Q: What does DFT (r2SCAN) give for 6H-Ba4O9Ta2 (P63/m)?
A: The electron effective mass mn* (density of states) is 2.4 m₀, the NC (300 K) is 9e+19 cm^-3, the splitting between the lowest and second-lowest conduction bands is 0.08 eV, the valence-band hole effective mass is 6.5 m₀, the hole density-of-states effective mass is 13 m₀ and the 300 K effective density of valence-band states NV is 1.2e+21 cm^-3.

Task: estimate the DFT (r2SCAN) result for the 99Ru Mössbauer spectrum of ScRuAl3 (Pm-3m).
Answer: Ru Mössbauer isomer shift with respect to ruthenium metal -0.23 mm/s, Mössbauer quadrupole coupling of ruthenium 0.11 mm/s, electric field gradient Vzz at Ru 1.40 ×10²¹ V/m² and electric field gradient asymmetry η at the ruthenium nucleus 0.00

Q: What does r²SCAN with spin–orbit coupling give for tetragonal CdO5Zn4 (I-4m2)?
A: The spin splitting ΔEVB is 0.00 meV and the conduction band spin-splitting energy is 0.00 meV.

When PuSi (Pnma) is measured, the volume is 21.85 Å³/atom (diffraction).
Task: estimate the DFT (PBEsol) result for PuSi (Pnma).
Answer: volume 21 Å³/atom

Q: What does r²SCAN shifted to the HSE06 gap give for monoclinic CuHfNaS3 (P21/m)?
A: The refractive index for 589 nm light polarised at an angle of 28° to the a-axis is 2.52, the refractive index nb at 589 nm is 2.86 and the principal index of refraction at λ = 589 nm with vibration direction 45° from c is 2.94.

Q: What does r²SCAN+rVV10 give for the 193Ir Mössbauer effect in trigonal Cl6IrPbRb (P-31c)?
A: The Ir Mössbauer isomer shift with respect to iridium metal is -2.04 mm/s.

Q: What does DFT (r2SCAN) give for a neutral Ir monovacancy in rhombohedral Ca2IrSi (R3m) (simulation box of 28 atoms)?
A: The mean outward relaxation of the nearest neighbours around the defect is 0.167 Å and the largest host-atom relaxation distance is 0.172 Å.

Task: estimate the DFT (r2SCAN) result for Ta3Sb(PO4)6 (R3).
Answer: bulk modulus K 56 GPa

Task: estimate the DFT (r2SCAN) result for hexagonal Ga3RhSn2Y3 (P-62m).
Answer: ωp 3.04 eV, rms band velocity at the Fermi level 4.70 ×10⁵ m/s, resistivity–mean free path product (ρλ) 27.5 ×10⁻¹⁶ Ω m², minimum plasma frequency 2.93 eV, highest plasma frequency ωp in any direction 3.26 eV and resistivity–mean free path product along the best axis 22.3 ×10⁻¹⁶ Ω m²

Task: estimate the Boltzmann equation in r²SCAN+rVV10 result for monoclinic Ca2O8Pd3 (C2/m) (temperature: 300).
Answer: isotropic average of the lattice thermal conductivity tensor at 300 K (Boltzmann transport, r2SCAN meta-GGA) 18.45 W/(m K), vdW-corrected r2SCAN phonon thermal conductivity κph in the direction of poorest heat conduction at 300 K 11.82 W/(m K), ratio of κL in the most conductive direction to that in the least conductive at 300 K (Boltzmann transport, r²SCAN) 1.85, average phonon linewidth-to-frequency ratio at 300 K from the Boltzmann transport equation with r2SCAN 0.67 % and Wigner coherence term as a fraction of the total lattice thermal conductivity at 300 K (r2SCAN, Boltzmann transport) 1.14 %

Task: estimate the DFT (PBEsol) result for ScZr2Rh4Zn (R-3m) (+1.5% biaxial strain in the (11-20) plane).
Answer: volume 16 Å³/atom

Task: estimate the r²SCAN+rVV10 result for monoclinic AmI2 (P21/c).
Answer: per-axis rms displacement of Am atoms from equilibrium at 298 K 0.136 Å and per-axis rms displacement of I atoms from equilibrium at 298 K 0.144 Å

Task: estimate the DFT (r2SCAN) result for T′-La2O4Pd (I4/mmm).
Answer: electronic density of states at the Fermi level N(EF) 0.39 per eV per atom

Task: estimate the DFT (r2SCAN) result for orthorhombic Al2Ga3Hf3 (Cmcm).
Answer: imaginary dielectric function ε2 (interband only) at 3 eV 17 and imaginary dielectric function ε2 (interband only) at 5 eV 12

Task: estimate the DFT (r2SCAN) result for a-Al0.7Si0.3O0.84N0.54 (remark: a learned potential made the glass).
Answer: static relative permittivity 8.625

Q: What does DFT (r2SCAN) give for the interface between V3Si and Si(100), with segregated Mo?
A: The energy per unit interface area is 1.03 J/m2.

Q: What does r²SCAN+D3(BJ)-ATM give for monoclinic AgI4Li3 (Pc)?
A: The electron effective mass m* is 0.35 m₀.

Task: estimate the hybrid DFT (HSE06) result for C6H10O6 (C2).
Answer: theoretical direct band gap 6.07 eV and theoretical E_gap with SO coupling 6.07 eV

Task: estimate the r²SCAN+rVV10 with HSE06 band edges result for a Li-on-Cd substitution in tetragonal Cd3HgTe4 (I-42m) (site 2b, x/a = 0, y/b = 0, z/c = 0.5).
Answer: (0/−) acceptor level above the valence band 0.04 eV and (0/−) acceptor level below the conduction band 1.11 eV

Q: What does r²SCAN+rVV10 shifted to the HSE06 gap give for CsYSnTe3 (P21/m)?
A: The refractive index nb at 589 nm is 3.39, the principal index of refraction at λ = 589 nm with vibration direction 21° from c is 2.88 and the refractive index for 589 nm light polarised at an angle of 43° to the a-axis is 3.11.

Q: What does r²SCAN+rVV10 give for Os(0001) on VN(001) (rock salt structure)?
A: The work of separation is 2.80 J/m2, the Wad (capped at 2γ_metal) is 2.80 J/m2, the Young contact angle θY is 103 ° and the interfacial distance is 2.08 Å.

Task: estimate the r²SCAN+U shifted to the HSE06 gap result for NaMo2O2(PO4)(P2O7) (P21/c).
Answer: direct optical absorption onset E_onset at 1 μm⁻¹ 3.24 eV, theoretical excess of the optical onset over the energy gap 0.33 eV, direct optical absorption onset E_onset at 10 μm⁻¹ 4.88 eV, direct-transition absorption coefficient α(589 nm) 0.00 per μm and ideal solar cell efficiency for a 0.5 μm thick absorber with direct absorption only 1.7 %

Task: estimate the DFT (r2SCAN) result for orthorhombic Fe3Ni2Pd (Cmmm).
Answer: ħω_p (intraband, unscreened) 6.71 eV, minimum Drude plasma frequency over polarization directions 6.58 eV, −ε1/ε2 at 633 nm 0.28, solar absorptance αs (opaque) 34 %, VLT (10 nm film) 19 % and spectral extent of optical hyperbolicity 0.00 eV

Q: What does r²SCAN+U give for monoclinic Cl5LiU (C2/c)?
A: The mean net atomic charge of Li from Bader analysis is 0.91 e, the mean net atomic charge of U from Bader analysis is 2.46 e and the mean net atomic charge of Cl from Bader analysis is -0.67 e.

Q: What does DFT (r2SCAN) give for Y3Pt2Au (P4/mmm)?
A: The volume is 22 Å³/atom.

Task: estimate the DFT (r2SCAN) result for hexagonal LaRh6Si4 (P-6m2).
Answer: ħω_max 48 meV

Q: What does DFT (r2SCAN) give for monoclinic HgMg2O3 (P2/m) (lattice fixed to that of Mg2CdO3)?
A: The ⟨dNN⟩ is 2.154 Å and the Hg-site bond length averaged over the 6 nearest neighbours is 2.294 Å.

Task: estimate the r²SCAN+rVV10 result for monoclinic As2GaRb2 (P21/c).
Answer: m*h,b 0.86 m₀, hole effective mass at 12° from the normal to the bc plane 2.1 m₀ and mh* (12° from c) 10 m₀

Q: What does hybrid DFT (HSE06) give for W4Ta3ReSn4 (Amm2)?
A: The theoretical band-gap energy is 0.0 eV.

Task: estimate the DFT (r2SCAN) result for trigonal PbS2 (P-3m1).
Answer: theoretical direct band gap 0.85 eV

Task: estimate the DFT (r2SCAN) result for a Si-on-Al substitution (site 1 of 2) in orthorhombic AlGaP2 (Pmm2) (doped with 8.33% silicon).
Answer: a-axis lattice constant 3.851 Å, unit cell dimension b 11.66 Å, lattice constant c 5.419 Å, average bond length at the dopant site (4 nearest neighbors) 2.285 Å and relative change in volume per atom -0.664 %

Q: What does r²SCAN with HSE06 band edges give for a Zn-on-Li substitution in trigonal I6Li2O18Pt (P3) (on the 1a site, fractional coordinates 0, 0, 0)?
A: The (+/0) donor level above the valence band is 2.31 eV and the (+/0) donor level below the conduction band is 1.23 eV.